1. Cs6Ca5In4Cl20 [P1]: HSE06 computed minimum vertical gap between the valence and conduction bands 4.40 eV
2. Li4Y3Ga4 [Immm]: PBE volume per atom 20 A^3/atom
3. Li2ZrN2 [P-3m1], +1% uniaxial strain along [11-20]: GW (G0W0@PBEsol) computed minimum vertical band gap 3.379 eV
4. Bi(NH3)2I3 [C2/m]: HSE06+D3 volume per atom 20 A^3/atom
5. rock salt SrSe [Fm-3m], +3% biaxial strain in the (001) plane: GW (G0W0@PBE) computed energy gap 3.5 eV [experiment: unstrained SrSe (NaCl type, Fm-3m): band gap 3.81 eV (single crystal, 2 K, indirect, X conduction band to Γ valence band)]
6. Cs2LiAg3Cl6 [C2]: HSE06 computed minimum vertical gap between the valence and conduction bands 3.94 eV
7. LiZnSiPN4 [I-4]: r²SCAN+rVV10 total magnetic moment per atom 0.0 μB/atom
8. KCrS2 [R-3m], start: r²SCAN: spin-polarised G0W0@r²SCAN energy of the lowest unoccupied d state above the CBM (G0W0 from r2SCAN) 0.00 eV
9. HfWSn2Si4O16 [P-4m2], neutral W on the Si site (site 2 of 3), 24-atom cell, from the pure elements: PBEsol defect formation energy 5.1 eV
10. TiRhAl2 [P4/mmm]: MACE-MPA-0 (machine-learned potential) second-order elastic constant C44 103.5 GPa, νH 0.343, polycrystalline longitudinal sound velocity 6.336 km s⁻¹, polycrystalline transverse sound velocity 3.099 km s⁻¹, Debye temperature from elastic constants 421.6 K
11. Na3PS4 [I-43m]: r²SCAN+rVV10 total (electronic + ionic) dielectric constant 10
12. MgIrSb [P6_3/mmc]: r²SCAN+rVV10 total magnetic moment per atom 0.0 μB/atom
13. PdPt2RhO6 [Cmmm]: r2SCAN density 10.11 g/cc, ΔE vs. competing phases 114 meV per atom, atomisation energy per atom 4.38 eV per atom
14. FeVO3(OH) [Pmn2_1]: r²SCAN+U volume per atom 10 A^3/atom
15. Mn3Si [Pm-3n]: PBE bulk modulus B 198 GPa
16. ZrPtGe [F-43m], at 3 GPa: PET-OMAD-S (machine-learned potential) volume per atom 19 A^3/atom [experiment: ZrPtGe (Pnma) at ambient pressure: volume 16.91 Å³/atom (295 K, diffraction)]